Hf3S4Te2 [No. 12], (100)-plane biaxial strain: +2% by LDA → density of states within about 0.2 eV of the Fermi level 0.147 states/eV per atom
Cu7Ni3 [No. 12] by PBEsol → formation energy 0.02 eV/atom
β-Ga2O3 [C2/m], N on O's site next to Zn on Ga's site by HSE06 → net spin moment (charge +3) 1 μB, net spin moment (charge +2) 2 μB, net spin moment (charge 0) 0 μB, net spin moment (charge -1) 1 μB, net spin moment (charge -2) 0 μB
SnGe3O8 [Immm], N on O's site, site 4j at 0.5 0 0.31 by HSE06 → emission width at 300 K (hole capture at charge -1) 0.73 eV
M-niobia, valence-band holes by HSE06 + SOC (remark: The holes are so heavy that they may hop rather than move in bands, which the calculation assumes) → Seebeck coefficient at 300 K (doping 1e+18 per cm³) 740 μV/K, Seebeck coefficient at 300 K (doping 1e+19 per cm³) 542 μV/K, Seebeck coefficient at 300 K (doping 1e+20 per cm³) 345 μV/K, Seebeck coefficient at 300 K (doping 1e+21 per cm³) 160 μV/K
interface of InP with In0.5Ga0.5As0.9375P0.0625 on In0.375Ga0.625As(110) by HSE06 + SOC → electron barrier from the first layer into the second -0.242 eV, hole barrier from the first layer into the second -0.394 eV, calculated first layer's gap 1.42 eV, calculated second layer's gap 0.787 eV
Ho2RhSi3 [No. 194] by r2SCAN → phonon-limited resistivity at 300 K 34.0 μΩ cm
crystalline TiZrN2 on amorphous HfO2 with 7 O/nm² between them by r2SCAN (remark: a learned potential made the glass; this method failed its lab check) → effective work function 4.659 eV
Gd2O6W [No. 15] by r2SCAN → shear modulus 54.4 GPa, Young's modulus 143 GPa, Poisson ratio 0.31, density 8.32 g/cm³, hydrostatic bulk modulus 122 GPa, universal anisotropy index 0.72
OsGa2 [Fddd], (001) surface, 10.9 Å film by PBEsol → work function 4.71 eV
MgZnO2 [P3m1], at 300 K by r2SCAN → cubic forces at classical thermal displacements percent of harmonic 20, four phonon percent of heat carrying phonons scattering 7, tunnelling percent of conductivity 0.00
Mg14NbSb [No. 187] by r2SCAN → electrons outside the atoms per formula unit 0.32
Ag5F2S4V [No. 38] by HSE06 + SOC → undoped Seebeck coefficient (600 K) 4 μV/K, undoped Seebeck coefficient (900 K) -19 μV/K
ordered NbW2.5Mo2.5 [No. 12] by r2SCAN → permittivity at 633 nm (ε1) -1.1, permittivity at 633 nm (ε2) 27
copper cobalt tin selenide [No. 82] by r2SCAN → volume 22.6 Å³/atom; vs experiment: Cu2CoSnSe4 (I-42m): volume 22.72 Å³/atom (diffraction)
UV3O10 [P-1] by r²SCAN+U → elastic constant (C11) 317 GPa, elastic constant (C12) 110 GPa, elastic constant (C13) 56.1 GPa, elastic constant (C22) 315 GPa, elastic constant (C23) 56.7 GPa, elastic constant (C33) 111 GPa